First-principles data

* monoclinic BiHgI in C2/m: r2SCAN+rVV10 hole effective mass mh* at 7° from the (001) normal 0.62 m0, hole effective mass along the b axis 0.63 m0, hole effective mass at 7 degrees from the crystallographic a direction 0.98 m0
* Mg5O(OH)8 in P-3m1: r2SCAN+rVV10 formation energy -2.00 eV atom⁻¹
* V10Si6C in P-31m: r2SCAN formation energy -0.68 eV atom⁻¹
* trigonal CsF6KPb in P3m1, (0001) plane strained biaxially by -1%: PBEsol minimum optical phonon frequency ω_min at the Γ point (imaginary modes negative) -36.16 cm^-1, average ε∞ 2.409, direction-averaged n(0) 1.552, double refraction (ne − no) -0.023
* orthorhombic F5NaSe in Pnma: HSE06 computed energy band gap 6.97 eV
* hexagonal AlO3Sc in P63/mmc: r2SCAN bulk modulus B0 213 GPa [experiment: AlO3Sc (Pnma): bulk modulus 218 GPa (isothermal equation of state from diffraction to 5.2 GPa)]
* MnPt6Cu in Fm-3m: r2SCAN manganese electric field gradient (Vzz) -0.43 ×10²¹ V/m², EFG asymmetry (Mn) 0.00, absolute value of eQV_zz/h at the manganese nucleus 3.41 MHz, highest Mn NQR frequency 1.02 MHz, copper electric field gradient (Vzz) -0.16 ×10²¹ V/m², EFG asymmetry (Cu) 0.00
* rhombohedral PPt6SiSr2 in R-3m: r2SCAN CIELAB lightness 75, CIE a* 0.00, CIELAB b* (+ yellow, − blue) 1, chroma in the CIE L*a*b* colour space 1
* Ba2Cu3O4F2 in I4/mmm: r2SCAN me* in the ab plane 0.76 m0
* tetragonal BaMgSi in P4/nmm: AM05 computed energy band gap 0.00 eV
* monoclinic Li2NiO3 in C2/m, temperature: 600, carriers: holes, doping: 19: r2SCAN+U computed electronic band gap Eg with SOC included 1.65 eV
* tetragonal AlNNiSc in P4/nmm: r2SCAN distance between the nearest aluminum and nitrogen atoms 1.89 Å, distance between the nearest scandium and nitrogen atoms 2.11 Å, distance between the nearest nickel and aluminum atoms 2.34 Å